Values from experiment

compound & method & conventional cell volume [Å³] \\
\hline
NaMg4V3O12 (I-42d, Z = 4, diffraction) & experiment & 915.8 \\
ReSi2 (tetragonal, MoSi2 type, I4/mmm, Z = 2) & experiment & 75.13 \\
TiAs (P63/mmc, 8 atoms per cell, powder) & experiment & 138.4 \\
SiC6P2H18Cl4 (P21/c, 62 atoms per cell, 120 K, diffraction) & experiment & 692.7 \\